First-principles data

| crystal | space group | system | functional | remark | result | experimental value |
|---|---|---|---|---|---|---|
| NiSO4·H2O | C2/c | - | rVV10 | - | isotropic shear modulus 31.9 GPa; isotropic Young's modulus 82.9 GPa; effective isotropic Poisson ratio 0.301; c11 172 GPa; c12 70.8 GPa; c13 43.8 GPa | - |
| Y2Te3 | R-3m | interstitial Y, in the growth that favours it most | r2SCAN+rVV10 with HSE06 band edges | further charges may be stable | defect formation energy with EF halfway between the VBM and CBM 0.46 eV | - |
| Au2Ti | I4/mmm | - | rev-vdW-DF2 | - | formation energy from the elements -0.5 eV atom⁻¹ | - |
| TiCuP | Pnma | - | r2SCAN | - | electric field gradient (EFG) Vzz at titanium nuclei -0.94 ×10²¹ V/m²; ηQ(Ti) 0.15; magnitude of the Ti quadrupole coupling constant 5.63 MHz; highest zero-field quadrupole resonance frequency of the Ti nuclei 1.20 MHz; electric field gradient (EFG) Vzz at copper nuclei 0.74 ×10²¹ V/m²; ηQ(Cu) 0.67 | - |
| TlSn2VBr8 | P-1 | - | r2SCAN+U+rVV10 shifted to the HSE06 gap | - | zero-frequency electronic refractive index 2.19; optical dielectric constant 4.80; real part of the complex refractive index at 589 nm 2.36; zero-frequency electronic birefringence Δn(0) 0.129; 589 nm birefringence 0.221; direct optical absorption onset E_onset at 1 μm⁻¹ 2.20 eV | - |
| Nb3Mo2Ru | P4/mmm | on the lattice of V3Mo2Ru | r2SCAN | - | ρ(300 K) 8 μΩ-cm | - |
| Sb3Ti5Zn | P63/mcm | - | r2SCAN | - | L* value 74; CIELAB a* (+ red, − green) -1; CIE b* 8; C* (CIELAB color) 8 | - |
| amorphous In0.49Ga0.32Mg0.12Zn0.07O1.405 | - | - | r2SCAN with HSE06's shift | a learned potential made the glass | RI at 633 nm 2.024 | - |
| Y3Pd5 | Cmcm | (111) surface, ending in Y over Y and 2 Pd | r2SCAN | - | WF 3.5 eV | - |
| Ag2Br4Pd | Cmce | - | r2SCAN+rVV10 | - | ⟨q_Bader⟩(Ag) 0.53 e; ⟨q_Bader⟩(Pd) 0.48 e; ⟨q_Bader⟩(Br) -0.38 e | - |
| Ga2O9Y4 | P21/c | vacant gallium site, crystallographic site 4e, x/a = 0.09, y/b = 0.67, z/c = 0.39 | r2SCAN with HSE06 band edges | further charges may be stable | acceptor ionization energy (0/−1) 1.96 eV; transition level ε(0/−1) measured down from the CBM 3.38 eV; transition level ε(−1/−2) measured from the VBM 2.28 eV; transition level ε(−1/−2) measured down from the CBM 3.06 eV; transition level ε(−2/−3) measured from the VBM 2.52 eV; transition level ε(−2/−3) measured down from the CBM 2.82 eV | - |
| Sr2Ga2Al3 | C2/m | - | r2SCAN | - | mean atomic volume 25 Å³/atom | - |
| MnN | I4/mmm | - | BEEF-vdW | - | electronic DOS in a window of about ±0.4 eV centered on the Fermi energy 0.421 states/eV per atom; Voigt–Reuss–Hill shear modulus 117.2 GPa; VRH Young's modulus 292.8 GPa; largest atomic spin magnetic moment 3.224 Bohr magnetons; Poisson's ratio νH in the Hill approximation 0.249; polycrystalline longitudinal sound velocity 7.465 km s⁻¹ | MnN (theta-MnN, tetragonally distorted NaCl type, I4/mmm): ordered moment = 3.3 μB (for Mn, 300 K, neutron powder diffraction) |
| C13H14O5 | P21 | - | r2SCAN+rVV10 | - | mean atomic volume 8 Å³/atom | - |
| Bi3NSc5 | P63/mcm | - | r2SCAN | - | 11 component of the elastic stiffness tensor in Voigt notation 109 GPa; 12 component of the elastic stiffness tensor in Voigt notation 48.5 GPa; 13 component of the elastic stiffness tensor in Voigt notation 43.8 GPa; 33 component of the elastic stiffness tensor in Voigt notation 156 GPa; 44 component of the elastic stiffness tensor in Voigt notation 41.6 GPa | - |
| P4VW(001) surface | Cm | outermost layer P, subsurface W | r2SCAN | - | WF 5.2 eV | - |
| LaCuPdIn | R3m | on the lattice of LaPtPdIn | PBEsol | - | calculated bandgap energy 0.0 eV | - |
| Al5Sc6Zn | Cmmm | - | r2SCAN | - | incompressibility 82 GPa | - |
| Y3RhSi3 | C2/m | - | r2SCAN | - | resistivity–mean free path product along the worst axis 38.1 ×10⁻¹⁶ Ω m² | - |
| BiMgSbSr2 | Cmc21 | carbon atom occupying an antimony lattice site | r2SCAN+rVV10 with HSE06 band edges | - | emission linewidth at 300 K for electron capture by the 0 charge state 0.31 eV | - |
| Ba0.5Pb0.5Ti0.5Ge0.5O3/BaSn0.5Ge0.5O3 heterostructure, (001) orientation, at the in-plane lattice constant of BaSn0.5Ge0.5O3 | - | - | a dielectric-dependent hybrid + spin-orbit coupling | - | ΔEv (Ba0.5Pb0.5Ti0.5Ge0.5O3 relative to BaSn0.5Ge0.5O3) 0.789 eV; calculated energy gap of Ba0.5Pb0.5Ti0.5Ge0.5O3 3.444 eV; calculated energy gap of BaSn0.5Ge0.5O3 2.042 eV | - |
| AgInMn2Se4 | I-42m | - | r2SCAN | - | mean combined spin moment of each Mn atom and the polarization it induces 4.88 Bohr magnetons | - |
| Ag3Cu3Sn2 | P21/m | m/n superlattice, m = 2, n = 2 | HSE06 | - | electronic DOS in a window of about ±0.4 eV centered on the Fermi energy 0.231 states/eV per atom | - |
| CuNbO3 | P21/c | vacant oxygen site, crystallographic site 4e, x/a = 0.25, y/b = 0.62, z/c = 0.01 | DD-RSH-CAM | further charges may be stable | transition level ε(+2/0) measured from the VBM 1.83 eV; transition level ε(+2/0) measured down from the CBM 0.55 eV | - |